| formula | symmetry | system | theory | theoretical band gap [eV] | measured |
|---|---|---|---|---|---|
| Nb$_3$GaC$_2$ | R3m | - | DFT-r2SCAN | 0.00 | - |
| Na5RhSb2 | Ibam | - | DFT-r2SCAN | 0.00 | - |
| LiPbF$_3$ | R$\bar{3}$ | - | DFT-HSE06 | 4.66 | - |
| YGe$_2$ | P6/mmm | - | DFT-PBE | 0.00 | YGe2 (Cc (tetragonal), I41/amd): band gap = 0 eV (a metal, no gap) |
| Cd4SSeTe2 | #8 | - | HSE06@PBE | 0.82 | - |
| cubic BAs | F$\bar{4}$3m | at 6 GPa | GW (G0W0@PBEsol) | 1.73 | BAs (cubic (zinc blende), F-43m) at ambient pressure: band gap = 1.82 eV (single crystal, 300 K, UV-visible absorption) |
| 3C-GaP | - | - | DFT-PBEsol | 1.46 | band gap = 2.34 eV (zinc blende, 10 K) |
| CsGe2Br5 | Cm | - | an optimally tuned hybrid with spin-orbit coupling | 2.64 | - |
| B2 CaCd | - | - | DFT (LDA) | 0.00 | - |
| galena (PbS) | Fm-3m | - | DFT-PBEsol | 0.20 | band gap = 0.4 eV (galena) |
| PbTiF$_6$ | F$\bar{4}$3m | - | DFT-HSE06 | 6.42 | - |
| stishovite (SiO$_2$) | P4$_2$/mnm | - | MS2 | 6.00 | optical gap = 8.75 eV (single crystal, 290 K, optical absorption threshold) |
| KSrH$_3$ | R3c | - | DFT-HSE06 | 4.16 | - |
| wurtzite ZnS | - | -2% biaxial strain in the (0001) plane | HSE06@PBE | 3.48 | unstrained ZnS (P63mc): band gap = 3.87 eV |
| cubic Laves phase ZrZn$_2$ | - | -2% uniaxial strain along [001] | DFT-PBEsol | 0.00 | unstrained ZrZn2 (cubic Laves, MgCu2 type, Fd-3m): band gap = 0 eV (a metal, no gap) |
| MoAg$_2$ | Immm | - | DFT-PBEsol | 0.00 | - |
| Na | C2/m | - | WC | 0.00 | Na (phase not stated): band gap = 0 eV (a metal, no gap) |
| Li2TiSiO5 | P-1 | - | DFT-r2SCAN | 3.27 | - |
| LiInSn$_2$Se$_4$ | C2/m | - | DFT-HSE06 | 0.16 | - |
| CaIn$_2$S$_4$ | R$\bar{3}$m | - | DFT-HSE06 | 1.53 | CaIn2S4 (Fd-3m): optical gap = 2.03 eV (powder, direct, hydrothermal microspheres, UV-Vis DRS Tauc plot) |
| BiTaO$_4$ | C2/c | - | DFT-HSE06 | 4.29 | BiTaO4 (phase not stated): band gap = 2.7 eV |
| K2GeF6 | P63mc | - | HSEsol | 8.86 | - |
| Fe$_2$PtPd | P4/mmm | -3% biaxial strain in the (100) plane, other dimensions held | DFT-PBE | 0.00 | - |
| NiHfSe$_2$ | P3m1 | - | DFT-r2SCAN | 0.10 | - |